Simulation summary

1. monoclinic lanthanum gallium selenide (LaGaSe2) (space group Pm): r2SCAN meta-GGA atomic volume 25.0 Å^3/atom
2. tetragonal Cu2Au2Sn intermetallic (space group P4/mbm): r2SCAN meta-GGA atomic volume 16.7 Å^3/atom
3. monoclinic cobalt gold indium oxide (CoAu2InO6) (space group C2/c): r2SCAN+U atomic volume 11.4 Å^3/atom
4. tetragonal ThGa2 intermetallic (space group I41/amd): DFT (PBEsol) atomic volume 21.6 Å^3/atom [measured: volume 22.10 Å³/atom (diffraction)]
5. K2NaAgF6 (space group Fm-3m): r2SCAN meta-GGA atomic volume 15.3 Å^3/atom
6. cubic francium thallium chloride (FrTlCl3) (space group Fm-3m): r2SCAN+rVV10 atomic volume 34.0 Å^3/atom
7. tetragonal CaAuZn2Sn intermetallic (space group I4mm): DFT (PBEsol) atomic volume 20.9 Å^3/atom
8. trigonal potassium magnesium indium chloride (KMgInCl6) (space group P-31c): r2SCAN+rVV10 atomic volume 27.4 Å^3/atom
9. cubic Ir7Hg intermetallic (space group Fm-3m), -0.5% isotropic strain within the (111) plane: MS2 atomic volume 14.5 Å^3/atom
10. Ni2Ir (space group P-6m2): optB88-vdW atomic volume 12.4 Å^3/atom
11. rhombohedral Bi3SbTe6 (space group R-3m), ordered R-3m structure with 17% unlike-atom pairs: r2SCAN+rVV10 atomic volume 34.6 Å^3/atom
12. monoclinic PdGeTe4 (space group P2/m): r2SCAN+rVV10 atomic volume 25.5 Å^3/atom
13. orthorhombic Tb2Ni2Zn intermetallic (space group Immm): r2SCAN meta-GGA atomic volume 18.2 Å^3/atom
14. hexagonal LuAu2 intermetallic (space group P6/mmm), +2.4% uniaxial deformation along [0001]: DFT (PBEsol) atomic volume 20.3 Å^3/atom
15. ZnSnSbP (space group I212121): r2SCAN+rVV10 atomic volume 26.4 Å^3/atom
16. L21 CeAu2In: r2SCAN meta-GGA atomic volume 22.6 Å^3/atom [measured: volume 22.28 Å³/atom (diffraction)]